Computed values

Q: What does GGA-PBEsol give for alpha-elemental tin (+0.8% isotropic strain within the (110) plane)?
A: The volume is 35.3 Å^3/atom.
Experimentally, unstrained Sn (Fd-3m) has a volume of 34.19 Å³/atom (diffraction).

Task: estimate the r2SCAN meta-GGA result for KPd2Se3 [P-3m1].
Answer: volume 25.8 Å^3/atom

Q: What does GGA-PBE give for Nb2Ta3ZrN3 [Cm, monoclinic]?
A: The volume is 13.8 Å^3/atom.

Q: What does r2SCAN meta-GGA give for Pt3Cs2Te2O12 [C2/m, monoclinic]?
A: The volume is 20.4 Å^3/atom.

Task: estimate the GGA-PBE result for WTiSi [P3m1, trigonal].
Answer: volume 16.1 Å^3/atom

Q: What does GGA-PBE give for HfFe3B2 [P6/mmm]?
A: The volume is 10.5 Å^3/atom.

Q: What does r2SCAN meta-GGA give for Hf4In2N3 [R-3m, rhombohedral]?
A: The volume is 15.5 Å^3/atom.

Task: estimate the GGA-PBE result for ordered Ba0.5Ca0.5S [P4/mmm, tetragonal].
Answer: volume 28.9 Å^3/atom

Task: estimate the r2SCAN meta-GGA result for GaTi [I41/amd, tetragonal].
Answer: volume 15.8 Å^3/atom

Q: What does DFT-LDA give for Mo2Nb [P-3m1, trigonal]?
A: The volume is 15.8 Å^3/atom.

Task: estimate the r2SCAN meta-GGA result for MnFeIr2 [P4/mmm].
Answer: volume 13.6 Å^3/atom

Task: estimate the GGA-PBEsol result for Ni2PtIrSi4 [Pm, monoclinic] (uniaxial [001] strain of -0.5%).
Answer: volume 13.3 Å^3/atom

Task: estimate the r2SCAN meta-GGA result for AlNdBa2O5 [P21, monoclinic].
Answer: volume 16.8 Å^3/atom

Task: estimate the r2SCAN meta-GGA result for PtLu2 [Pnma, orthorhombic].
Answer: volume 23.1 Å^3/atom

Task: estimate the GGA-PBE result for ordered Hf0.5Zr0.5C [R-3m, rhombohedral].
Answer: volume 12.8 Å^3/atom

Q: What does r2SCAN meta-GGA give for Zr2CN [P4/mmm, tetragonal]?
A: The volume is 12.6 Å^3/atom.